Simulation summary

C18H13BrSe [P-1] was studied in DFT-HSE06, where its computed Eg^dir equals 3.28 eV and its computed Eg (with SOC) equals 3.28 eV.
As measured, CsBi4Te6 (C2/m) has a band gap of 0.08 eV (approximate). Within r2SCANh, CsBi4Te6 [C2/m] is found to have a computed Eg^dir of 0.96 eV.
Within DFT-HSE06, Mg2ZnWO6 [R3] is found to have a computed Eg^dir of 4.65 eV, a computed Eg (with SOC) of 4.49 eV and a computed minimum vertical band gap in the presence of SOC of 4.57 eV.
CaPu2Cl8 [C2/m] was studied in DFT-HSE06, where its computed Eg^dir equals 3.45 eV.
Within r2SCAN+U+rVV10, CsMnPuCl6 [P312] is found to have a computed Eg^dir of 1.09 eV and a computed Eg (with SOC) of 0.94 eV.
In the lab, CdNb2O6 (Pbcn) shows a density of 5.93 g/cm³ (single crystal, 290 K). Within DFT-HSE06, columbite-type cadmium metaniobate is found to have a computed Eg^dir of 3.37 eV, a computed Eg (with SOC) of 3.37 eV, a calculated density of 5.98 g/cm3 and an energy relative to competing phases of 50 meV atom⁻¹.
Experimentally, HfSe2 (1T, P-3m1) has a smallest direct gap of 2.02 eV (reflectivity). Experimentally, HfSe2 (P-3m1) has a band gap of 1.1 eV. HfSe2 (hafnium(IV) selenide) [R-3m] was studied in GW (G0W0 from r2SCAN), where its computed Eg^dir equals 2.53 eV, its Z_VBM equals 0.77, its spectral weight of the quasiparticle peak at the CBM equals 0.77, its computed Eg (with SOC) equals 1.21 eV and its computed minimum vertical band gap in the presence of SOC equals 2.30 eV.
Within r2SCAN+U, SrTi4O8 [P-1] is found to have a computed Eg^dir of 0.93 eV.